Computed values

formula  symmetry  case  theory  remark  result  lab value
Sn$_4$SSe$_2$Te  P4/mmm, #123  same cell size and shape as Pb$_4$SSe$_2$Te  DFT-r2SCAN  -  nearest-neighbor distance averaged over all atoms 3.007 angstrom; average nearest-neighbor distance at the 6-coordinate Sn site 3.116 angstrom  -
Y11Rh4Ga9  Cmmm  -  DFT-r2SCAN  -  resistivity–mean free path product along the worst axis 64.2 ×10⁻¹⁶ Ω m²  -
SrPbIn2I6  R3  -  r2SCAN+rVV10  -  5p-projected electron count per I site in the occupied bands 5.4; I 5p-band center vs. VBM (occupied states) -2.04 eV  -
ordered Si$_{0.5}$Ge$_{0.5}$N  Pmn2$_1$, #31  -  PET-OMat-S (machine-learned potential)  -  formation energy from the elements -0.46 eV/atom  -
ordered In$_{0.5}$Ga$_{0.5}$N  I$\bar{4}$2d, #122  -  r2SCAN shifted to the HSE06 gap  -  calculated onset–gap separation (E$_{onset}$ − E$_{gap}$) 0.04 eV; optical absorption edge at 10 μm⁻¹ (direct transitions only) 2.63 eV; linear absorption coefficient (direct transitions, 589 nm) 7.0 per μm; photovoltaic efficiency limit of a 0.5 μm film from direct optical transitions 30.5 %  -
Al$_2$In$_2$N$_3$P  Cm, #8  +1% strain applied along the [001] axis  PET-OMat-S+D3(BJ) (machine-learned potential)  -  softest optical mode frequency at q = 0 (negative if unstable) 84.25 cm⁻¹  -
Ta$_2$WB$_4$ (tantalum tungsten boride)  Imm2, #44  -  DFT-PBEsol  -  magnetic moment per atom 0.00 μB per atom  -
Ba$_3$ZrTi$_2$O$_9$ (barium zirconium titanium oxide)  Pmm2, #25  biaxially strained by +3% in the (010) plane  DFT-r2SCAN  -  calculated energy band gap 2.55 eV  -
CuTeSeCl  P2$_1$/c, #14  -  an optimally tuned hybrid (PBE-based)  -  optimally tuned short-range exact-exchange fraction 26.7 %; spread Ω of the Wannier function used in the optimal tuning 0.54 Å²  -
GeSb$_4$S$_7$  P$\bar{3}$m1, #164  -  r2SCAN+rVV10  -  minimum Sb–S interatomic distance 2.65 angstrom; minimum Ge–S interatomic distance 2.71 angstrom  -
CaRh$_2$B$_2$ (calcium rhodium boride)  Fddd, #70  -  DFT-HSE06  -  calculated energy band gap 0.00 eV  -
Ti2Ag2CoCuAl2  P-4m2  -  DFT (LDA)  -  formation energy from the elements -0.24 eV/atom  -
ThNBr  P4/nmm, #129  C at the N position ($\mathrm{C_{N}}$)  DFT-HSE06  further charges may be stable  transition level ε(3+/−) measured from the VBM 1.61 eV; transition level ε(3+/−) measured down from the CBM 2.02 eV  -
MoO$_2$ (molybdenum oxide)  I4$_1$/amd, #141  -  r2SCAN+U  -  max. atomic moment 1.25 μB; magnetic polarization J 0.60 T; absolute DOS spin polarization at E$_F$ 100 %; E(lowest non-FM order) − E(FM) 50 meV per magnetic atom  -
ScInAl$_2$N$_4$ (scandium indium aluminum nitride)  P4/mmm, #123  -  WC  -  calculated energy band gap 1.56 eV  -
intermetallic HfPt$_2$Zn  I4/mmm, #139  -  DFT-r2SCAN  -  magnitude of the Zn quadrupole coupling constant 1.69 MHz; highest nuclear quadrupole resonance frequency of zinc 0.507 MHz  -
Co4Pt5Zn  P4/mmm  (110) surface, 3.8 Å film  DFT-HSE06  doubtful: it includes the strain energy of another functional's geometry  surface energy γ 1.89 J m-2  -
chalcopyrite InAgTe$_2$  -  Gd at the Ag position ($\mathrm{Gd_{Ag}}$), on 1 of 8 sublattice sites  DFT-r2SCAN  -  calculated widest band gap in the vicinity of the Fermi level 0.510 eV; calculated energy separation between the highest filled and lowest empty states 0.000 eV  undoped InAgTe2 (I-42d): band gap 0.96 eV
franklinite (Fe$_2$ZnO$_4$)  -  -  DFT-HSE06  -  maximum absolute site-projected moment within Fe spheres 4.06 μB; maximum absolute site-projected moment within O spheres 0.29 μB  ordered moment 3 μB (single crystal, for Fe, 6 K, single-crystal neutron diffraction)
Ti-site La at the interface of TiSi$_2$(111) (C54 structure) with silicon (001)  -  1.12·10¹⁴ at./cm²  DFT-HSE06  a lone dopant may differ; an idealized interface; the same calculation in r2SCAN failed its lab check  ΔE(X_Ti, layer 2 of C54-TiSi$_2$), referenced to the main interface site -0.01 eV; relative energy of a dopant substituting for Ti in bulk C54 TiSi$_2$ (main interface site = 0) 4.63 eV  -
Ba$_2$LaCu$_3$O$_6$ (barium lanthanum copper oxide)  P4/mmm, #123  -  DFT-r2SCAN  -  shear modulus of elasticity 44.7 GPa; elastic modulus (E) 117 GPa; negative ratio of transverse to axial strain 0.31; density 6.37 g/cm3; bulk modulus under hydrostatic loading 96.7 GPa; elastic anisotropy index Aᵁ 1.1  -
K2PdAt4  P4/mmm  -  r2SCAN+rVV10  -  formation energy from the elements -0.85 eV/atom  -
LaCoNiP$_2$ (lanthanum cobalt nickel phosphide)  I$\bar{4}$m2, #119  -  PBEsol+DMFT  -  maximum PM-phase persistent d-shell moment 0.434 μB; largest instantaneous d-shell magnetic moment 1.438 μB; m*/m$_{band}$ 1.419  -
Cs2AuCl5  I4mm  -  DFT-HSE06  -  calculated lowest direct bandgap 2.06 eV; calculated band gap with SOC 1.75 eV; calculated minimum direct band gap with spin-orbit coupling 2.08 eV  -
Sr2Ir5Ge4  Fmmm  -  DFT-r2SCAN  -  unscreened Drude ħω_p 3.95 eV; unscreened plasma energy (minimum over polarisation directions) 1.82 eV; lowest bulk plasmon energy 16.79 eV; quasi-static Q$_{LSPR}$ (−ε$_1$/ε$_2$) at 633 nm 0.18; solar absorptance of an opaque sample 45 %; visible light transmittance of a 10 nm film 34 %  -
Ag$_2$PdF$_4$ (silver palladium fluoride)  P2$_1$/c, #14  -  DFT-r2SCAN  -  hydrostatic pressure coefficient of the energy gap -63.5 meV/GPa; calculated hydrostatic deformation potential of the gap (dE_g/dlnV) 3.45 eV; calculated derivative of the smallest direct gap with respect to ln V 2.56 eV; bulk modulus under hydrostatic loading 54.3 GPa  -
AgInSe2  R-3m  +2% uniaxial strain along [11-20], other dimensions held  DFT-r2SCAN  -  nearest-neighbor distance averaged over all atoms 2.799 angstrom; shortest In–neighbor distance in the first coordination shell 2.770 angstrom; maximum first-shell In–neighbour separation r$_{max}$ 2.819 angstrom  -
TlAgFe$_2$I$_8$ (thallium silver iron iodide)  C2/m, #12  -  r2SCAN+U+rVV10  -  magnitude of the Fe spin magnetic moment with spin-orbit coupling 3.78 μB  -
Sn$_4$Mg$_3$GeO$_8$  Pm, #6  under 3 GPa pressure  rev-vdW-DF2  -  cell volume per atom 15.2 Å³ per atom  -
ErCsSiS$_4$  P2$_1$2$_1$2$_1$, #19  -  r2SCAN+rVV10  -  rms vibrational amplitude of Cs in the a direction at 298 K 0.212 angstrom; √⟨u_b²⟩ of Cs at 298 K 0.139 angstrom; rms vibrational amplitude of cesium in the c direction at 298 K 0.124 angstrom; rms vibrational amplitude of Er in the a direction at 298 K 0.097 angstrom; √⟨u_b²⟩ of Er at 298 K 0.100 angstrom; rms vibrational amplitude of erbium in the c direction at 298 K 0.110 angstrom  -
RhSb  Pnma  neutral Sb vacancy, Sb-rich  DFT-r2SCAN  -  ΔE$_f$ without atomic relaxation 2.66 eV; change in total magnetic moment 0.0 μB  -
PbO$_2$ (lead oxide)  Pnma, #62  -  DFT-r2SCAN  without LO-TO splitting  highest phonon wavenumber at q = 0 (without LO–TO splitting) 556 cm⁻¹  PbO2 (P42/mnm): highest zone-centre phonon 653 cm⁻¹ (Raman)